| Crystal | Space group | System | experiment | Functional | Magnetic moment per atom [μ_B/atom] |
|---|---|---|---|---|---|
| silver indium sulfide (AgInS2) | P3m1 | - | - | r2SCAN | 0.00 |
| Sn4Te3 | R-3m | - | - | rev-vdW-DF2 | 0.00 |
| Mn3GeN | Cmcm | - | Mn3GeN (T4 tetragonal, I4/mcm): saturation moment per atom 0.158 μB (approximate, extrapolated to 0 K and infinite field) | r2SCAN | 0.00 |
| Ca7Pt3 | P6_3mc | - | - | r2SCAN | 0.00 |
| Li2UNpN4 | I-4m2 | - | - | r2SCAN | 0.00 |
| 2H-lanthanum dibromide | P6_3/mmc | - | - | r²SCAN+rVV10 | 0.00 |
| Hf3B | P6_3/mcm | - | - | r2SCAN | 0.00 |
| ScTi2Cu6 | R-3m | - | - | r2SCAN | 0.00 |
| Mg2LiNi | P4/mmm | in the unit cell of Mg2PdNi | - | r2SCAN | 0.00 |
| L12 CoPt3 | - | - | saturation moment per atom 0.7 μB | vdW-DF3-opt2 | 0.71 |
| FeRhNi | I4mm | - | - | LDA (VWN) | 1.00 |
| Pd4Co3Sn2 | C2/m | - | - | r2SCAN | 0.63 |